First-principles data

[r2SCAN+rVV10 shifted to the HSE06 gap] C12H15N5O5 (space group P-1): refractive index at long wavelengths = 1.81, electronic permittivity = 3.26, refractive index at 589 nm = 1.91, birefringence at long wavelengths = 0.453, birefringence at 589 nm = 0.630, onset of direct absorption at 1 per μm = 2.72 eV
[r2SCAN meta-GGA] Sc-Zn-Ga compound ScZnGa2 (space group Cmcm): field gradient Vzz (Sc) = 1.70 ×10²¹ V/m², field gradient's asymmetry (Sc) = 0.93, quadrupole coupling size (Sc) = 9.07 MHz, highest NQR line (Sc) = 1.76 MHz, field gradient Vzz (Zn) = -2.29 ×10²¹ V/m², field gradient's asymmetry (Zn) = 0.68
[r2SCAN+U shifted to the HSE06 gap] potassium uranium chloride K2UCl5 (space group Pnma): refractive index at 589 nm (along a) = 1.76, refractive index at 589 nm (along b) = 1.79, refractive index at 589 nm (along c) = 1.77
[r2SCAN meta-GGA] Zr-Rh-Au-Zn compound ZrRhAuZn (space group I-4m2): nearest neighbours (Rh–Zn) = 2.83 Å, nearest neighbours (Zr–Au) = 2.83 Å, nearest neighbours (Zr–Rh) = 2.83 Å
[r2SCAN meta-GGA] La-Pd compound LaPd5 (space group P6/mmm): superconducting gap = 0.35 meV, gap spread = 77 %, London penetration depth = 64 nm, coherence length = 110 nm, Sommerfeld coefficient with phonon enhancement = 28 mJ/(K² mol of formula units), states of both spins at Fermi level = 1.17 per eV per atom
[r2SCAN+rVV10] strontium magnesium phosphide Sr2MgP2 (space group Ibam): elastic constant (C11) = 61.4 GPa, elastic constant (C12) = 48.6 GPa, elastic constant (C13) = 33.2 GPa, elastic constant (C22) = 96.8 GPa, elastic constant (C23) = 23.1 GPa, elastic constant (C33) = 94.1 GPa
[r2SCAN meta-GGA] Ba3Ge6O9N4 (space group P3), 600 K: cubic forces at classical thermal displacements percent of harmonic = 21, four phonon percent of heat carrying phonons scattering = 21, tunnelling percent of conductivity = 48
[r2SCAN+rVV10] NaBiGeTe3 (space group P3m1): density = 6.25 g/cm³, energy above competing phases = 32 meV/atom, cohesive energy = 2.96 eV/atom
[r2SCAN meta-GGA] Rb2InSbI6 (space group R3), at 1 GPa: volume = 44.0 Å³ per atom
[r2SCAN meta-GGA] MoIr3 (space group P63/mmc): root mean square Fermi speed = 0.55 ×10⁶ m/s, coupling weighted logarithmic mean phonon energy = 19 meV, coupling weighted root mean square phonon energy = 20 meV, lambda times mean square phonon energy = 160 meV², phonon energy below which half of lambda lies = 19 meV, highest phonon energy = 32 meV
[r2SCAN meta-GGA] CdSiAsP (space group I2_12_12_1): elastic constant (C44) = 52.8 GPa, elastic constant (C55) = 51.7 GPa, elastic constant (C66) = 48.4 GPa
[r2SCAN meta-GGA] PrTaO4 (space group P21/c), at 300 K: median speed (heat carriers along the best direction) = 2.3 km/s, median lifetime (heat carriers along the best direction) = 3.6 ps
[a hybrid's calculation of manganese's light (HSE06 ΔSCF on r2SCAN+U's structure, scaled to measurement)] corundum-type Mg4Ta2O9 (space group P-3c1): energy of Mn²⁺'s emission = 1.885 eV
[r2SCAN+rVV10 with HSE06 band edges] Fm-3m CaF2(111) on P63/mmc InSe(0001): valence offset (film less substrate) = -3.55 eV, conduction offset (film less substrate) = 4.82 eV
[r2SCAN+U and HSE06] rutile FeF2 (space group P42/mnm): highest polar longitudinal frequency = 540 cm-1
[r2SCAN+rVV10] Rb2HfI4Br2 (space group I4/mmm): field gradient Vzz (Rb) = -0.30 ×10²¹ V/m², field gradient's asymmetry (Rb) = 0.00, quadrupole coupling size (Rb) = 0.979 MHz, highest NQR line (Rb) = 0.489 MHz, field gradient Vzz (Hf) = -15.5 ×10²¹ V/m², field gradient's asymmetry (Hf) = 0.00
[r2SCAN meta-GGA] La-Pd-Al compound LaPd2Al4 (space group Pnma): resistivity times mean free path along worst axis = 34.2 ×10⁻¹⁶ Ω m²
[HSE06 hybrid DFT] a-O60Y40, O_i, avg. over sites (remark: this method missed its lab check; a learned potential made the glass; only 2 of 6 sites gave a value): vertical level above valence band (charge -2 to -1) = 0.05 eV, vertical level below conduction band (charge -2 to -1) = 5.03 eV
[HSE06 hybrid DFT] nickel aluminum oxide Ni3AlO6 (space group P-3m1): theoretical gap of one spin = 3.68 eV
[r2SCAN meta-GGA] radium calcium protactinium oxide Ra2CaPaO6 (space group C2/m): net magnetic moment = 0.10 μB per atom
[DFT (PBEsol)] yttrium copper silicide YCu2Si (space group P6_3/mmc): resistivity at 300 K = 28.0 μΩ cm
[r2SCAN+rVV10] telluronevskite (Bi3TeSe2): nearest neighbours (Bi–Se) = 2.89 Å, nearest neighbours (Bi–Bi) = 3.01 Å, nearest neighbours (Bi–Te) = 3.04 Å
[r2SCAN shifted to the HSE06 gap] potassium scandium plutonium sulfide K3Sc2PuS6 (space group C2/m): theoretical onset above band gap = 0.29 eV, onset of direct absorption at 10 per μm = 3.31 eV, direct absorption at 589 nm = 0.00 per μm, efficiency of an ideal solar cell 0.5 μm thick by direct absorption = 7.8 %
[r2SCAN+rVV10] BaPd2GeSe4 (space group I-42m): interband ε2 (3 eV) = 5.3, interband ε2 (5 eV) = 6.5